Computed values

Calculations on monoclinic PbSi3 (C2/m, #12) with PBEsol yield a ΔEf of 0.30 eV atom⁻¹.
Calculations on the (010) monoclinic Ba2CaIn2Sb4 surface (C2/m, #12) (5.1 Å film) with HSEsol+SOC (remark: doubtful: this k-mesh is coarse for a metal) yield a CBM depth below vacuum of 3.34 eV.
With r2SCAN, we obtain for the (105) tetragonal Ag3AlGa2Se6 surface (I-4, #82) (GaSe termination above Se, AlSe, Ag, Se, Ag, GaSe, Se and AlSe, from the bulk band edges) a surface IP of 5.79 eV.
With HSE06, we obtain for tetragonal Cl4FRb2V (P4/mmm, #123) a largest unsigned sphere-projected magnetic moment among vanadium sites of 1.56 Bohr magnetons.
With r2SCAN + SOC, we obtain for n-type conduction in alpha-O4SrU (remark: The electrons are so heavy that they may hop rather than move in bands, which the calculation assumes) a peak thermoelectric power factor per relaxation time at 300 K of 18 ×10¹⁰ W/(m K² s), a peak thermoelectric power factor per relaxation time at 600 K of 18 ×10¹⁰ W/(m K² s) and a peak thermoelectric power factor per relaxation time at 900 K of 15 ×10¹⁰ W/(m K² s).
Calculations on Au (Fm-3m) with r2SCAN yield a volume of 17.6 Å³ per atom. Measurements on Au (Fm-3m) find a volume of 16.88 Å³/atom (293 K, diffraction).
Calculations on tetragonal O4SnSr2 (P42/ncm, #138) with r2SCANh yield a calculated maximum gap around the Fermi energy of 4.551 eV and a calculated energy separation between the highest filled and lowest empty states of 4.551 eV. As measured, O4SnSr2 (Cmce) has an optical gap of 4.6 eV (roughly, at an unstated temperature, by optical absorption).
With PET-MAD-S 1.6 (machine-learned potential), we obtain for CsAuF6 (R-3m) (+1% biaxial strain in the (0001) plane) a lowest zone-centre optic mode frequency (negative when imaginary) of -50.31 1/cm.
With r2SCAN, we obtain for SrCu3Zn2 (Cmcm) a volume of 17.4 Å³ per atom.
Calculations on triclinic Ba3O11Te4 (P-1, #2) with r2SCAN yield a G of 17.7 GPa, a Young's modulus E of 45.1 GPa, a Poisson's ratio σ of 0.27, a mass per unit volume of 5.42 g/cm³, a bulk modulus of 32.3 GPa and a universal anisotropy index A^U of 0.79.
Calculations on rhombohedral C2MgMnN4 (R-3m, #166) (temperature: 300) with Boltzmann equation in r2SCAN yield a mean phonon Γ/ω at 300 K (r2SCAN BTE) of 1.80 % and a coherence fraction κC/(κP + κC) at 300 K from r2SCAN BTE calculations of 5.00 %.
Calculations on triclinic AlCa2FO9Si2Ti (P-1, #2) with r2SCAN + SOC yield a r²SCAN energy gap with spin-orbit interaction of 3.64 eV.
Calculations on cubic KO3Ta with HSEsol yield a lattice constant a of 3.961 Å. In experiments on it, a = 3.984 Å (X-ray powder diffraction).
With r2SCAN, we obtain for Ba3AgBi2O9 (P-3m1) a DOS at EF with SOC of 0.25 per eV per atom.
With PBEsol, we obtain for tetragonal Ni2PtTa (I4/mmm, #139) an elastic stiffness constant C13 of 198.2 GPa, an elastic stiffness constant C33 of 335.1 GPa, an elastic stiffness constant C44 of 143.7 GPa, a Poisson's ratio (Voigt–Reuss–Hill average) of 0.317, a polycrystalline P-wave velocity of 5.090 km s⁻¹ and a S-wave velocity of the polycrystalline material of 2.636 km s⁻¹.
With r2SCAN+U shifted to the HSE06 gap, we obtain for trigonal CeO6SbV (P-31c, #163) a n∞ of 2.50, an ε_inf of 6.24, a real part of the complex refractive index at 589 nm of 2.32, a double refraction at long wavelengths of 0.093, a birefringence at 589 nm of 0.053 and a direct absorption edge (α = 1 μm⁻¹) of 1.45 eV.
Calculations on monoclinic AgCO2 (P21/c, #14) with r2SCAN yield an average self-force constant of Ag of 73 N/m, an average self-force constant of C of 830 N/m and an average self-force constant of O of 409 N/m.
With r2SCAN, we obtain for orthorhombic SZnZr3 (Cmcm, #63) an elastic tensor component C11 of 159 GPa, an elastic tensor component C12 of 119 GPa, an elastic tensor component C13 of 80.5 GPa, an elastic tensor component C22 of 128 GPa, an elastic tensor component C23 of 103 GPa and an elastic tensor component C33 of 208 GPa.
Calculations on orthorhombic Ga3Mn3V2 (Immm, #71) with r2SCAN yield a DOS at EF of 0.32 per eV per atom.
Calculations on monoclinic CaGeI4 (C2/m, #12) with r2SCAN+rVV10 yield an exfoliation energy of 11.7 meV/Å², an E_exf of 64 meV per atom and a monolayer ionization potential of 6.35 eV.
Calculations on orthorhombic CuSc3 (Cmcm, #63) with r2SCAN yield a Drude plasma energy ħΩ_p of 2.33 eV, a √⟨v_F²⟩ of 2.24 ×10⁵ m/s, a ρ·λ of 22.4 ×10⁻¹⁶ Ω m², a minimum plasma frequency of 1.79 eV, a largest intraband plasma frequency of 2.93 eV and a ρλ along the most favorable axis of 15.1 ×10⁻¹⁶ Ω m².
Calculations on monoclinic Ac2BiLiO6 (P21/c, #14) with r2SCAN yield a hull distance of 0.0 meV per atom, an atomization energy per atom of 5.36 eV atom⁻¹, a mass per unit volume of 8.86 g/cm³ and an E_form (SOC) of -2.520 eV atom⁻¹.
With r2SCAN, we obtain for monoclinic B6C6LiMgNa2 (Cm, #8) a mass per unit volume of 2.30 g/cm³, a formation energy with respect to competing phases of 48 meV per atom, an atomization energy per atom of 5.70 eV atom⁻¹ and a Fermi-level density of states of 0.22 per eV per atom.
Calculations on Cs4CuAgAs2 (C2/m) with r2SCAN yield a lattice constant a of 7.924 Å, a unit cell dimension b of 11.23 Å, a length of lattice vector c of 6.492 Å, a mass per unit volume of 4.904 g/cm³, a mean nearest-neighbour distance of 3.039 Å and a conventional unit cell angle β of 91.10 deg.
With r2SCAN+rVV10, we obtain for trigonal CrSe8Zr3 (P-3m1, #164) a ΔEf of -1.30 eV atom⁻¹.
With HSEsol, we obtain for orthorhombic B2CaO7SiSr (Cmm2, #35) a calculated direct band gap of 7.38 eV, a mass per unit volume of 3.86 g/cm³ and a formation energy with respect to competing phases of 32 meV per atom.
Calculations on K3Sc2US6 (C2/m) with r2SCAN yield a Sc–S nearest-neighbor distance of 2.64 Å, a U–S nearest-neighbor distance of 2.80 Å and a K–S nearest-neighbor distance of 3.09 Å.
With r2SCAN, we obtain for tetragonal Ga2NiRhY (P4/nmm, #129) a PDOS(EF) of yttrium 4d orbitals per eV per atom of Y of 0.72, a PDOS(EF) of nickel 3d orbitals per eV per atom of Ni of 0.47, a PDOS(EF) of rhodium 4d orbitals per eV per atom of Rh of 0.27, a PDOS(EF) of gallium 4s orbitals per eV per atom of Ga of 0.034 and a PDOS(EF) of gallium 4p orbitals per eV per atom of Ga of 0.40.
With r2SCAN+U, we obtain for hexagonal Ba3MnO9Ti2 (P63mc, #186) (at 300 K) a lattice heat conductivity of 5.0 W/(m·K), an isotopically pure lattice thermal conductivity of 5.0 W/(m·K), a polycrystalline lattice thermal conductivity (100 nm grain size) of 3.2 W/(m·K), a lattice thermal diffusivity αL of 2.0 mm²/s, a volumetric heat capacity at constant volume of 2.53 MJ/(m³ K) and a specific-heat-weighted anharmonic phonon linewidth in percent of frequency of 2.0.
With r2SCAN+rVV10, we obtain for K3AgSe2 (R-3c) a zz component of the K electric-field-gradient tensor in its principal axis system of 1.49 ×10²¹ V/m², an electric field gradient asymmetry η at the potassium nucleus of 0.34, a magnitude of the K quadrupole coupling constant of 2.17 MHz, a highest-frequency K NQR line of 1.11 MHz, a zz component of the Ag electric-field-gradient tensor in its principal axis system of -23.6 ×10²¹ V/m² and an electric field gradient asymmetry η at the silver nucleus of 0.00.
With r2SCAN, we obtain for Ba3SrSb2O9 (P-3m1) a zz component of the Sr electric-field-gradient tensor in its principal axis system of -6.10 ×10²¹ V/m², an electric field gradient asymmetry η at the strontium nucleus of 0.00, a magnitude of the Sr quadrupole coupling constant of 45.0 MHz, a highest-frequency Sr NQR line of 7.50 MHz, a zz component of the Sb electric-field-gradient tensor in its principal axis system of 8.41 ×10²¹ V/m² and an electric field gradient asymmetry η at the antimony nucleus of 0.00.
Calculations on orthorhombic AlSbSr (Pnma, #62) with r2SCAN+rVV10 yield an elastic tensor component C44 of 18.8 GPa, an elastic tensor component C55 of 24.6 GPa and an elastic tensor component C66 of 36.6 GPa.